Compound, Space group, Theory, r2SCAN volume at room temperature including vibrational effects [Å³ per atom], expt.
MgGeP2, I-42d, "r²SCAN, at 300 K with vibrations", 22.20, -
TbB3O6, Ibam, "r²SCAN, at 300 K with vibrations", 9.94, "TbB3O6 (C2/c): volume = 9.72 Å³/atom (293 K, diffraction)"
BeGa2O4, I-42d, "r²SCAN, at 300 K with vibrations", 10.14, -
B21O24N5, C2, "r²SCAN, at 300 K with vibrations", 17.33, -